Calculated properties

Experimentally, K4UO2(CO3)3 (C2/c) has a volume of 15.09 Å³/atom (diffraction). According to DFT-r2SCAN, agricolaite (K₄UO₂(CO₃)₃) has a volume per atom of 15 A^3/atom. In experiments on CuFeO2 (R-3m), the volume is 11.41 Å³/atom (diffraction). According to r2SCAN+U, rhombohedral CuFeO₂ has a volume per atom of 11 A^3/atom. According to DFT-r2SCAN, Ba5TeSe4 (Immm) has a volume per atom of 38 A^3/atom. Experiment gives VMoO5 (P4/n) a volume of 13.30 Å³/atom (diffraction). According to vdW-DF-cx, VMoO5 (P4/n) has a volume per atom of 13 A^3/atom. At the DFT-r2SCAN level, VFeBi (P63/mmc) (remark: doubtful) shows a volume per atom of 17 A^3/atom. Experimentally, Cs2TeBr6 (Fm-3m) has a volume of 35.85 Å³/atom (diffraction). At the DFT-PBEsol level, vacancy-ordered double perovskite Cs₂TeBr₆ shows a volume per atom of 36 A^3/atom. At the HISS level, quaternary Heusler MnCoNiSn (-1% biaxial strain in the (001) plane) shows a volume per atom of 14 A^3/atom. According to r2SCAN+U, SrFeSi₂O₆ (Pbcn, orthorhombic) has a volume per atom of 12 A^3/atom. At the DFT-r2SCAN level, Mg₆GaGe₂ (Immm, orthorhombic) shows a volume per atom of 22 A^3/atom. At the DFT-r2SCAN level, Ag₂GeF₆ (P2₁/c, monoclinic) shows a volume per atom of 13 A^3/atom. At the DFT-r2SCAN level, EuIrAgH₆ (F4̄3m, cubic) shows a volume per atom of 10 A^3/atom. At the DFT-r2SCAN level, InAlOCl (Pmmn) shows a volume per atom of 21 A^3/atom. At the DFT-r2SCAN level, NiPdCu₃ (P1̄, triclinic) shows a volume per atom of 12 A^3/atom. In the lab, CPO2NF2 (I-4) shows a volume of 14.95 Å³/atom (135 K, diffraction). At the r2SCAN+rVV10 level, CPO2NF2 (I-4) shows a volume per atom of 14 A^3/atom. According to PET-OMat-S (machine-learned potential), TiCo₂Pt (P4/mmm, tetragonal) has a volume per atom of 13 A^3/atom. At the DFT-r2SCAN level, Sn₃SiS₈ (P4̄, tetragonal) shows a volume per atom of 27 A^3/atom.